First-principles data

DFT (r2SCAN) gives InMg₅Y₆ (Cmmm) a plasma energy of 3.1 eV, a root mean square Fermi speed of 0.31 ×10⁶ m/s, a states of both spins at Fermi level of 1.04 per eV per atom, an electron phonon coupling lambda of 0.36, a transport electron phonon coupling of 0.40 and a phonon energy below which half of the transport coupling lies of 13 meV.
DFT (r2SCAN) predicts that CuPt₂Sr₂ (Immm) has a plasma energy of 4.2 eV, a root mean square Fermi speed of 0.70 ×10⁶ m/s, a coupling weighted logarithmic mean phonon energy of 9.9 meV, a coupling weighted root mean square phonon energy of 11 meV, a lambda times mean square phonon energy of 26 meV² and a phonon energy below which half of lambda lies of 9.9 meV.
DFT (r2SCAN) gives PdNiGe (P4/nmm) a plasma energy of 3.4 eV, a root mean square Fermi speed of 0.62 ×10⁶ m/s, a states of both spins at Fermi level of 0.16 per eV per atom, an electron phonon coupling lambda of 0.12, a transport electron phonon coupling of 0.13 and a phonon energy below which half of the transport coupling lies of 12 meV.
DFT (r2SCAN) gives PdSmSb₂ (P4/nmm) a plasma energy of 4.3 eV, a root mean square Fermi speed of 0.54 ×10⁶ m/s, a states of both spins at Fermi level of 0.57 per eV per atom, an electron phonon coupling lambda of 0.81, a transport electron phonon coupling of 0.79 and a phonon energy below which half of the transport coupling lies of 9.4 meV.
DFT (r2SCAN) gives Nb3Se2 (I4/mmm) a plasma energy of 4.1 eV, a root mean square Fermi speed of 0.63 ×10⁶ m/s, a states of both spins at Fermi level of 0.33 per eV per atom, an electron phonon coupling lambda of 0.40, a transport electron phonon coupling of 0.42 and a phonon energy below which half of the transport coupling lies of 18 meV.
DFT (r2SCAN) gives Al₃Zr₅C (P6₃/mcm) a plasma energy of 3.5 eV, a root mean square Fermi speed of 0.36 ×10⁶ m/s, a coupling weighted logarithmic mean phonon energy of 7.4 meV, a coupling weighted root mean square phonon energy of 15 meV, a lambda times mean square phonon energy of 280 meV² and a phonon energy below which half of lambda lies of 5.8 meV.
PBEsol with spin–orbit coupling predicts that MgZn2-type Os₂Ce has a plasma energy (a) of 2.2 eV and a plasma energy (c) of 3.2 eV.
DFT (r2SCAN) predicts that Be₁₃Er (Fm3̄c) has a plasma energy of 4.2 eV, a root mean square Fermi speed of 0.61 ×10⁶ m/s, a coupling weighted logarithmic mean phonon energy of 52 meV, a coupling weighted root mean square phonon energy of 61 meV, a lambda times mean square phonon energy of 1200 meV² and a phonon energy below which half of lambda lies of 60 meV.
DFT (r2SCAN) gives GaSc₂N (R3̄m) a plasma energy of 4.6 eV, a root mean square Fermi speed of 0.50 ×10⁶ m/s, a states of both spins at Fermi level of 0.49 per eV per atom, an electron phonon coupling lambda of 0.51, a transport electron phonon coupling of 0.66 and a phonon energy below which half of the transport coupling lies of 9.9 meV.
DFT (r2SCAN) predicts that Ni₂CaAs₂ (I4/mmm) has a plasma energy of 4.9 eV, a root mean square Fermi speed of 0.58 ×10⁶ m/s, a coupling weighted logarithmic mean phonon energy of 9.2 meV, a coupling weighted root mean square phonon energy of 14 meV, a lambda times mean square phonon energy of 110 meV² and a phonon energy below which half of lambda lies of 8.5 meV. As measured, it has a plasma energy of 4.34 eV (single crystal, in the basal plane, 300 K, ab-plane reflectance).